{"formula": "amorphous Al0.75Ge0.2Zr0.05O1.625", "xc": "r2SCAN+rVV10", "remark": "a learned potential made the glass", "Cahill-Pohl lower limit to the thermal conductivity at 300 K [W/(m·K)]": 1.3, "glass-limit thermal conductivity from Cahill's formula for T ≫ Θ_D [W/(m·K)]": 1.6, "longitudinal speed of sound [km/s]": 6.92, "transverse sound velocity [km/s]": 3.69}
{"formula": "W2GaC", "sg": "P6_3/mmc", "case": "P = 1.5 GPa", "xc": "DFT (r2SCAN)", "lowest optical-branch frequency at the BZ center (negative for an imaginary mode) [cm⁻¹]": 60.72}
{"formula": "MoCoRu2", "sg": "P4/mmm", "xc": "DFT (r2SCAN)", "g(E_F) [per eV per atom]": 0.74}
{"formula": "Mg2Pd3Au2", "sg": "C2/m", "xc": "DFT (r2SCAN)", "zz component of the Mg electric-field-gradient tensor in its principal axis system [×10²¹ V/m²]": 0.55, "EFG asymmetry parameter η at the Mg site": 0.33, "magnitude of e²qQ/h at the Mg site [MHz]": 2.62, "position of the highest-frequency peak in the magnesium NQR spectrum [MHz]": 0.772}
{"formula": "low quartz (silica)", "case": "Nb atom occupying a Si lattice site, sublattice concentration 1/9", "xc": "DFT (PBEsol)", "net magnetic moment of the simulation cell (spin only) [Bohr magnetons]": 1}
{"formula": "Mg2PdAu2", "sg": "C2/m", "xc": "DFT (r2SCAN)", "remark": "elastically unstable", "C46 [GPa]": -36.6}
{"formula": "ZrCu2Zn3", "sg": "P6/mmm", "xc": "DFT (r2SCAN)", "hyperbolic bandwidth [eV]": 0.00, "avg. Im ε_inter for λ from 800 to 2500 nm": 44}
{"formula": "La2MgRh3P4", "sg": "P-4m2", "xc": "DFT (r2SCAN)", "average QTAIM atomic volume of La [Å^3]": 20.4, "average QTAIM atomic volume of Mg [Å^3]": 5.6, "average QTAIM atomic volume of Rh [Å^3]": 18.2, "average QTAIM atomic volume of P [Å^3]": 19.0}
{"formula": "NbMn6AlC2", "sg": "Fm-3m", "case": "double counting: fixed, bands: pbesol, kelvin: 600", "xc": "PBEsol+DMFT at 600 K with a fixed double counting", "magnetic-ion share of the DMFT DOS at the gap edge where that share is smaller (0 if gapless or if a wide band sets the gap) [%]": 0.00}
{"formula": "Pt2GaSb", "sg": "P-6m2", "xc": "hybrid DFT (HSE06)", "calculated energy band gap [eV]": 0.00}
{"formula": "amorphous Nb0.48Hf0.3Ta0.14Ti0.08O2.31", "xc": "r2SCAN+rVV10", "remark": "a learned potential made the glass", "mass density ρ_m [g/cm^3]": 5.94}
{"formula": "Ca2HfZrO6", "sg": "P2_1/c", "case": "vacancy on the O sublattice, 4e site (0.35, 0.04, 0.25)", "xc": "r2SCAN with HSE06 band edges", "remark": "further charges may be stable", "zero-phonon line (ZPL) for hole capture at q = +1 [eV]": 3.57, "average vibrational quantum for hole capture by a center of charge +1 [meV]": 53, "free-to-bound emission peak (radiative hole capture, initial q = +1) [eV]": 2.44}
{"formula": "SrRuAl11", "sg": "C2/m", "xc": "DFT (r2SCAN)", "C11 [GPa]": 173, "C12 [GPa]": 53.7, "C13 [GPa]": 58.1, "C22 [GPa]": 181, "C23 [GPa]": 62.0, "C33 [GPa]": 111}
{"formula": "SrCoIrB2", "sg": "I-4m2", "xc": "DFT (r2SCAN)", "Drude plasma frequency [eV]": 2.10, "RMS Fermi velocity [×10⁵ m/s]": 3.90, "bulk resistivity × electron mean free path [×10⁻¹⁶ Ω m²]": 47.3, "smallest intraband plasma frequency [eV]": 1.73, "ħω_p (max) [eV]": 2.26, "resistivity × MFP along the best axis [×10⁻¹⁶ Ω m²]": 41.1}
{"formula": "Ca4PdO6", "sg": "R-3c", "xc": "DFT (r2SCAN)", "bulk modulus B [GPa]": 120}
{"formula": "YHfGe2N5", "sg": "Cmcm", "xc": "DFT (r2SCAN)", "ΔH_f [eV per atom]": -0.78}
{"formula": "Zr2S3", "sg": "C2/m", "xc": "DFT (r2SCAN)", "g(E_F) [per eV per atom]": 0.47}
{"formula": "copper aluminum diselenide", "sg": "Pmn2_1", "xc": "DFT (PBEsol)", "mean atomic volume [Å³ per atom]": 21.5, "measured": "CuAlSe2 (I-42d): volume 21.54 Å³/atom (diffraction)"}
{"formula": "CaPd2Zn3", "sg": "P6/mmm", "xc": "DFT (r2SCAN)", "imaginary part of the interband dielectric function at 3 eV": 6.4, "imaginary part of the interband dielectric function at 5 eV": 6.0}
{"formula": "Cd2Sn2Sb3As", "sg": "C2", "case": "free carriers (electrons)", "xc": "r2SCAN+SOC", "remark": "The undoped crystal's own electrons and holes change the coefficient by 10 μV/K or more up to 10¹⁸ per cm³ at 300 K, up to 10¹⁸ at 600 K and up to 10¹⁹ at 900 K, and the second set's often at heavier doping and lower temperature too. Those values hang on the gap, and on giving electrons and holes the same relaxation time. r2SCAN usually makes a gap too narrow. HSE06 gives these bands a gap of 0.04 eV", "absolute Seebeck coefficient S(T = 900 K) at doping level N = 1e+18 cm⁻³ [μV/K]": -98, "absolute Seebeck coefficient S(T = 900 K) at doping level N = 1e+19 cm⁻³ [μV/K]": -150, "absolute Seebeck coefficient S(T = 900 K) at doping level N = 1e+20 cm⁻³ [μV/K]": -159}
{"formula": "Sc2FeAg", "sg": "P4/mmm", "case": "(110) facet, 4.4 Å thick", "xc": "DFT (PBEsol)", "remark": "doubtful", "work function φ [eV]": 3.09}
{"formula": "Hg2GeF8", "sg": "C2/m", "xc": "hybrid DFT (HSE06)", "calculated energy band gap [eV]": 3.47}
{"formula": "AuAsS4", "sg": "C2/c", "xc": "OFR2", "hole eff. mass (directional harmonic avg.) [m_e]": 1.972}
{"formula": "MnI2·2H2O", "sg": "C2/m", "xc": "r2SCAN+U+rVV10", "electron effective mass perpendicular to the ab plane [m_e]": 0.89, "a-axis electron effective mass [m_e]": 4.8, "effective electron mass in the b direction [m_e]": 7.9}
{"formula": "HfTiNi2", "case": "thin (11-20)-oriented layer, slab thickness of about 8 Å, surface indexed in the ordered cell", "xc": "hybrid DFT (HSE06)", "calculated energy band gap [eV]": 0.00}
{"formula": "NH4(C2HO4)(C2H2O4)·2H2O", "sg": "P-1", "xc": "r2SCAN+rVV10", "closest H–O contact distance [Å]": 0.97, "closest H–N contact distance [Å]": 1.02, "closest C–O contact distance [Å]": 1.23}
{"formula": "HfCoRuIn", "sg": "F-43m", "xc": "DFT (r2SCAN)", "relative change in magnetic moment per unit volumetric strain, (dM/M)/(dV/V)": 5.57, "bulk modulus (K) [GPa]": 160}
{"formula": "Y4Zr3O12", "sg": "P-1", "case": "vacancy on the O sublattice, Wyckoff position 2i (0.17, 0.43, 0.57)", "xc": "hybrid DFT (HSE06)", "remark": "further charges may be stable", "E(2+/1+) - E_VBM [eV]": 3.91, "E_CBM - E(2+/1+) [eV]": 1.91, "E(1+/0) - E_VBM [eV]": 4.20, "E_CBM - E(1+/0) [eV]": 1.62, "E(0/2−) - E_VBM [eV]": 5.18, "E_CBM - E(0/2−) [eV]": 0.65}
{"formula": "Ti2As", "sg": "P6_3/mmc", "xc": "r2SCAN+rVV10", "magnetization M [Bohr magnetons per atom]": 0.00}
{"formula": "hexagonal La2O2S", "sg": "P-3m1", "xc": "DFT (r2SCAN)", "energy above the hull (EAH) [meV/atom]": 0.0, "E_coh per atom [eV per atom]": 6.76, "crystallographic density D_x [g/cm^3]": 5.72, "measured": "density 5.81 g/cm³ (hexagonal)"}
{"formula": "Ti3Ir2Pd", "sg": "P4/mmm", "xc": "DFT (r2SCAN)", "resistivity–mean free path product along the worst axis [×10⁻¹⁶ Ω m²]": 23.1, "transport spin polarization [%]": 16}
{"formula": "Mg3Au2Hg", "sg": "P4/mmm", "xc": "DFT (r2SCAN)", "crystallographic density D_x [g/cm^3]": 10.06, "ΔE vs. competing phases [meV/atom]": -2, "E_coh per atom [eV per atom]": 2.56, "N(E_F) [per eV per atom]": 0.27}